Task: estimate the r²SCAN result for NpAcSrN4 in I4mm, tetragonal.
Answer: ab-plane effective electron mass 44 m0

Task: estimate the HSE06 result for GaAu3Ba in I4mm, tetragonal (remark: doubtful: it includes the strain energy of another functional's geometry).
Answer: formation enthalpy -0.54 eV/atom

Task: estimate the mTASK result for Ag2PbGeO4 in I222, orthorhombic (4 GPa).
Answer: calculated lowest direct bandgap 1.954 eV

Task: estimate the r2SCAN+rVV10 with HSE06 band edges result for the cubic KHgF3(100)/tetragonal Sr3Ti2O7(001) heterointerface.
Answer: valence-band edge of KHgF3 above that of Sr3Ti2O7 -0.82 eV and conduction-band edge of KHgF3 above that of Sr3Ti2O7 -2.10 eV

Task: estimate the r²SCAN result for Bi6ZnNa in P6/mmm, hexagonal.
Answer: net magnetic moment μ 0.00 μB/atom

Q: What does r²SCAN give for Rh5Ni4 in I4/mmm, tetragonal?
A: The avg. Bader vol. (Ni) is 10.8 Å3 and the avg. Bader vol. (Rh) is 14.1 Å3.

Task: estimate the r²SCAN result for Ga3Pd2Sr2 in C2/m, monoclinic.
Answer: formation enthalpy -0.67 eV/atom

Task: estimate the r²SCAN result for CmNi in Cmcm, orthorhombic.
Answer: bulk modulus K 76 GPa

Q: What does r²SCAN give for the (101) surface of AgGaTeSe in I212121?
A: The surface energy is 0.34 J/m^2.

Task: estimate the r2SCAN with HSE06 band edges result for a substitutional N impurity at the O site in V2SnSrO8 in C2/c, monoclinic (on the 8f position with (x, y, z) = (0.23, 0.23, 0.21)) (remark: further charges may be stable).
Answer: zero-phonon line (ZPL) for electron capture at q = 0 2.48 eV, relaxation energy for electron capture in charge state 0 0.95 eV, mean phonon energy ħω for electron capture at q = 0 72 meV, lower bound to the Huang-Rhys S factor for electron capture at a centre in charge state 0 13.1, configuration-coordinate crossing-point barrier for electron capture by the 0 charge state 0.62 eV and peak photon energy emitted if electron capture by the 0 charge state is radiative 1.53 eV

Task: estimate the r²SCAN result for Cu3N in Pm-3m.
Answer: rigidity modulus 41.3 GPa, tensile modulus 112 GPa, Poisson ratio 0.36, crystal density 6.26 g/cm3, modulus of hydrostatic compression 129 GPa and universal elastic anisotropy index 4.2
Experiment gives it a density of 5.84 g/cm³ (D0_9) and a bulk modulus of 114 GPa (powder, synchrotron X-ray diffraction in a diamond anvil cell).

Q: What does r2SCAN+U give for Cu2Fe3VP6O24 in P1, triclinic?
A: The net magnetization is 0.14 T.

Task: estimate the r2SCAN+rVV10 result for DyTbS2Cl2 in Pmm2, orthorhombic (remark: 4f levels left out).
Answer: calculated direct gap Eg^dir 3.14 eV

Task: estimate the r²SCAN result for a neutral Zn-on-Cd antisite (next to 4 S) in Zn5Cd2S6Se in R3m, rhombohedral (relative to the pure elements, supercell of 42 atoms).
Answer: formation energy -0.50 eV

Task: estimate the r2SCAN with HSE06 band edges result for Al on Hf's site in Hf3SiO8 in I-42m (site 4d at 0 0.5 0.25).
Answer: transition level ε(0/1−) measured from the VBM 0.97 eV and transition level ε(0/1−) measured down from the CBM 5.34 eV

Task: estimate the r²SCAN result for RbH2PO3S in Cm, monoclinic.
Answer: electron band mass 0.44 m0

Q: What does r2SCAN+rVV10 give for CuBa2Sb2 in C2/m, monoclinic?
A: The total DOS at the Fermi energy calculated with SOC is 0.06 per eV per atom.

Q: What does r²SCAN give for Al2Zn4Ag3 in C2/m, monoclinic?
A: The minimum Ag–Al interatomic distance is 2.69 Å, the Zn–Zn nearest-neighbor distance is 2.71 Å and the minimum Ag–Zn interatomic distance is 2.75 Å.

Q: What does r²SCAN give for InCu3 in I4/mmm, tetragonal?
A: The density of states at the Fermi level is 0.26 per eV per atom.

Task: estimate the r2SCAN+U result for NiIrO4 in P2/c.
Answer: rigidity modulus 90.8 GPa, tensile modulus 231 GPa, Poisson ratio 0.27, crystal density 8.46 g/cm3, modulus of hydrostatic compression 167 GPa and universal elastic anisotropy index 0.38

Task: estimate the r2SCAN with HSE06 band edges result for a substitutional F impurity at the O site in AuAgO2 in P21/c, monoclinic.
Answer: emission bandwidth at 300 K for hole capture by a center of charge 0 0.41 eV

Task: estimate the r²SCAN result for AlPt7Ca2As3 in I-4m2, tetragonal.
Answer: bare conduction-electron plasma energy Ep 2.33 eV, minimum Drude plasma frequency over polarization directions 1.51 eV, lowest bulk plasmon energy 15.18 eV, −Re(ε)/Im(ε) at a wavelength of 633 nm 0.10, solar absorptance at zero transmittance 44 % and luminous transmittance T_lum for a 10 nm thin film 23 %

Task: estimate the r²SCAN result for pyrochlore thulium dititanate.
Answer: root-mean-square displacement of Tm along one axis at 298 K 0.119 Å, root-mean-square displacement of Ti along one axis at 298 K 0.096 Å and root-mean-square displacement of O along one axis at 298 K 0.078 Å

Task: estimate the r2SCAN + SOC result for SrBa2TeO6 in C2/m, monoclinic.
Answer: hole-band spin splitting 0.00 meV, valence-band linear Rashba/Dresselhaus spin-splitting coefficient 0.00 eV Å, magnitude of the conduction-band spin splitting 0.00 meV and SOC-induced spin-splitting parameter α (conduction band) 0.00 eV Å